Simulation summary

K2NiCr9S16 [P-1] | r2SCAN (remark: the magnetic order is undecided) | lead of parallel spins over the best other order: -13.1 meV per magnetic atom
HfAg2In [Fm-3m] | PBEsol | density: 11.42 g/cm³ | mean distance to the nearest neighbour: 2.886 Å | lattice constant a: 6.665 Å | mean distance from the Ag site to its 8 nearest neighbours: 2.886 Å
ScSbTe3, isolated sheet | PBEsol | mean distance to the nearest neighbour: 2.897 Å | height between the outermost atoms: 7.186 Å | lattice constant a: 4.130 Å | lattice constant b: 7.221 Å | mean distance from the Sc site to its 6 nearest neighbours: 2.929 Å
Hg [Fd-3m] | PBE | computed band gap: 0.9 eV; vs expt.: Hg (solid, R-3m): band gap = 0 eV (a metal, no gap)
Dy3CuGeS7 [P63] | r2SCAN | density: 5.78 g/cm³ | energy above competing phases: -20 meV/atom; vs expt.: density = 5.839 g/cm³ (hexagonal, calculated from X-ray cell)
W2ReMoSe8 [P-6m2], superlattice with 1/1 periodicity | PBE+D3(BJ) | density of states within about 0.4 eV of the Fermi level: 0.253 states/eV per atom | spin polarisation near the Fermi level: 12.29 % | largest spin moment on one atom: 0.278 μB
IrRhAl2 [P4/mmm] | PBEsol | volume: 13 Å³/atom
UCoGa [P-62m] | PBE | largest atomic moment: 1.32 μB | magnetisation: 0.30 T | size of the spin polarisation at Fermi level: 52 % | lead of parallel spins over the best other order: 13 meV per magnetic atom; vs expt.: saturation moment per atom = 0.2167 μB (spontaneous magnetization)
Y3Ni2Rh2Pb13 [P4232] | r2SCAN | density: 10.98 g/cm³ | energy above competing phases: 77 meV/atom | cohesive energy: 3.69 eV/atom | states at Fermi level: 0.40 per eV per atom
Rb2MoO2F4 [Ama2] | r2SCAN | density: 4.14 g/cm³ | energy above competing phases: -64 meV/atom | cohesive energy: 4.61 eV/atom
Al4P2AsSb [Cm], on the lattice of Ga4P2AsSb | PBE | computed smallest direct gap: 0.835 eV
Li2ZrTeO6 [R3] | HSE06 | computed band gap: 4.9 eV; vs expt.: band gap = 4.08 eV